DFT results

Cs₄KCuO₂Te (P4/mmm, tetragonal) by HSE → average volume per atom 37 Å^3/atom
Ca₂MgO₂I₂ (C2/m, monoclinic) by r²SCAN → average volume per atom 23 Å^3/atom
NaIO3 (Pnma) by r²SCAN → average volume per atom 15 Å^3/atom; vs expt.: volume = 14.94 Å³/atom (diffraction)
InTi2OTe2 (P4/mmm) by r²SCAN → average volume per atom 23 Å^3/atom
VTeS (P2/m, monoclinic), ↑↓↑↓ spin stacking of (010) planes by r2SCAN+D3(BJ) → average volume per atom 21 Å^3/atom
BaGaSnH (barium gallium tin hydride) (P3m1, trigonal) by HSE → average volume per atom 24 Å^3/atom
TaTiSiC₃ (P3m1, trigonal) by GGA-PBEsol → average volume per atom 12 Å^3/atom
FeCoSn₂Si₂ (iron cobalt tin silicide) (C2, monoclinic) by PET-OMat-S (machine-learned potential) → average volume per atom 15 Å^3/atom
Ga₄AlAsSb₄ (Cm, monoclinic) by PET-OMat-S+D3(BJ) (machine-learned potential) → average volume per atom 28 Å^3/atom
LiLu₂Te₄ (lithium lutetium telluride) (R3̄m, rhombohedral) by r²SCAN → average volume per atom 31 Å^3/atom
Ba₃Nb₂MoO₉ (barium niobium molybdenum oxide) (P3̄m1, trigonal) by r2SCAN+U → average volume per atom 14 Å^3/atom
Y₃IrPd₃ intermetallic (R3̄, rhombohedral) by r²SCAN → average volume per atom 20 Å^3/atom
LaYIn₂ intermetallic (P4/mmm, tetragonal) by r²SCAN → average volume per atom 29 Å^3/atom
Ba₂Zn intermetallic (C2/m, monoclinic) by GGA-PBEsol → average volume per atom 40 Å^3/atom
TiZrCN (P4mm) by r²SCAN → average volume per atom 11 Å^3/atom
Mo2IrRh (P4/mmm) by AM05 → average volume per atom 14 Å^3/atom
SmOBr (P4/nmm, tetragonal) by rev-vdW-DF2 → average volume per atom 20 Å^3/atom; vs expt.: volume = 20.50 Å³/atom (diffraction)
Hf₂S (hafnium sulfide) (Cmcm, orthorhombic) by PET-OMat-S (machine-learned potential) → average volume per atom 19 Å^3/atom
Tl₂₄Mg₃BeCl₃₂ (thallium magnesium beryllium chloride) (Pm3̄m, cubic) by HSEsol → average volume per atom 33 Å^3/atom
clausthalite (PbSe) by DFT-LDA → average volume per atom 28 Å^3/atom; vs expt.: volume = 28.45 Å³/atom (120 K, diffraction)
MgGa (P4/mmm) by r²SCAN → average volume per atom 18 Å^3/atom; vs expt.: MgGa (I41/a): volume = 19.16 Å³/atom (diffraction)
Zn₂O (zinc oxide) (R3̄m, rhombohedral) by r²SCAN → average volume per atom 13 Å^3/atom
Ba9Nb7F53 (P1) by r²SCAN → average volume per atom 14 Å^3/atom
FrLiHgTe₂ (francium lithium mercury telluride) (I4̄m2, tetragonal) by GGA-PBEsol → average volume per atom 33 Å^3/atom
Cd₃Sb₂S₄Te₂ (R3̄m, rhombohedral) by BEEF-vdW → average volume per atom 26 Å^3/atom
Fr₂YAgF₆ (francium yttrium silver fluoride) (Fm3̄m, cubic) by r²SCAN → average volume per atom 20 Å^3/atom
Mo3W5N8 (C2/m) by PET-OMat-S (machine-learned potential) → average volume per atom 10 Å^3/atom
Cd₂Be₂S₃Se (Amm2, orthorhombic), pressurized to 7.5 GPa by revTPSS → average volume per atom 18 Å^3/atom
dhcp La (P63/mmc) by revPBE → average volume per atom 39 Å^3/atom; vs expt.: volume = 37.42 Å³/atom (diffraction)
LaYSbBi (R3m, rhombohedral) by MS0 → average volume per atom 33 Å^3/atom
AgPtCuAl intermetallic (Pmmm, orthorhombic) by HSE → average volume per atom 15 Å^3/atom
W₂Fe₃P (tungsten iron phosphide) (P6₃/mmc, hexagonal) by SevenNet-0 (machine-learned potential) → average volume per atom 12 Å^3/atom